With DFT (r2SCAN), we obtain for rhombohedral NaBrF6 (R-3) a cell volume per atom of 14.5 Å^3/atom.
With rSCAN, we obtain for monoclinic SrRuO3 (SRO) (P21/m) a cell volume per atom of 12.5 Å^3/atom. Experimentally, SrRuO3 (Pnma) has a volume of 12.08 Å³/atom (diffraction).
With DFT (r2SCAN), we obtain for trigonal CoMg2BaH8 (P-3m1) a cell volume per atom of 10.2 Å^3/atom.
Calculations on LaPdCuSi2 (I-4m2) with DFT (r2SCAN) yield a cell volume per atom of 17.7 Å^3/atom.